According to r2SCAN+rVV10 with HSE06 band edges, interstitial Zn in ZnBr2 [I41/acd] (remark: further charges may be stable) has a ZPL (h⁺ capture at q = +1) of 2.37 eV, a reorganization energy for hole capture by the q = +1 defect of 1.04 eV, an average vibrational quantum for hole capture by a center of charge +1 of 16 meV, a S (Huang–Rhys, lower bound) for h⁺ capture at q = +1 of 64.1, a classical barrier for nonradiative hole capture in charge state +1 of 0.42 eV and an Eem (radiative h⁺ capture, initial charge +1) of 1.33 eV.

At the r2SCAN shifted to the HSE06 gap level, Ag2Zn2F7 [P-1] shows a refractive index for 589 nm light polarised at an angle of 26° to the b-axis of 1.10, a refractive index at 589 nm in a direction 20° from the a axis of 1.55 and a RI at 589 nm (close to the ab-plane normal) of 1.71.

According to r2SCAN, RbCrTeO6 [P312] has an n-type DOS effective mass of 23 m_0, an effective conduction band density of states (300 K) of 2.8e+21 cm⁻³, a splitting between the lowest CB and the next like-spin CB of 0.06 eV, an effective mass of a hole (m*h) of 9.8 m_0, a hole DOS mass mdh of 8.4 m_0 and an effective density of states in the valence band at 300 K of 6.1e+20 cm⁻³.

According to r2SCAN + SOC, BaAlGeF [P4/nmm] (remark: The undoped crystal's own electrons and holes change the coefficient by 10 μV/K or more up to 10²⁰ per cm³ at 300 K, up to 10²¹ at 600 K and up to 10²¹ at 900 K, and the second set's often at heavier doping and lower temperature too. Those values hang on the overlap, and on giving electrons and holes the same relaxation time. r2SCAN can close a real gap. HSE06 gives these bands no gap) has an intrinsic thermopower at 300 K of 19 μV/K, an intrinsic thermopower at 600 K of 33 μV/K and an intrinsic thermopower at 900 K of 34 μV/K.

According to TM, Sn3Si5C6Ge2 [P3m1] ((0001) biaxial strain, ε = +1.6%) has an electronic density of states near the Fermi level (within about 0.4 eV) of 0.122 states/eV per atom.

According to HSE06 + SOC, InMo3Se3 [P6_3/m] has an intrinsic thermopower at 300 K of 8 μV/K, an intrinsic thermopower at 600 K of 2 μV/K and an intrinsic thermopower at 900 K of -1 μV/K.

According to r2SCAN, P and Zr on each other's sites in ZrP2 [Pnma] (charge: 0) has a close anti-site pair energy of 3.33 eV.

At the r2SCAN level, Ca3Ni7Ga2 [R-3m] shows an optical reflectivity R at 450 nm of 47 %, an optical reflectivity R at 550 nm of 58 %, an optical reflectivity R at 633 nm of 63 % and an optical reflectivity R at 650 nm of 64 %.

According to r2SCAN+rVV10, a cubic Ni3Si (110)/orthorhombic LaInO3 (001) junction has a shortest film–substrate distance of 1.83 angstrom and an interface dipole potential of 0.77 eV.

In the lab, unstrained Ba3SnO (Pm-3m) shows a volume of 32.34 Å³/atom (diffraction). At the BLYP level, antiperovskite Ba3SnO [Pm-3m] (+3% biaxial strain in the (001) plane) shows a mean atomic volume of 36 Å3/atom.

At the HSE06 level, TiSb(PO4)3 [R3c] shows an ε∞ of 2.90, an index of refraction of 1.70, a birefringence of 0.025, a sub-gap reflectivity R of 0.068 and an electronic polarizability of 21.4 Å³ per formula unit.

At the r2SCAN level, LaMg2PtSi [I4mm] shows a compression modulus of 79 GPa.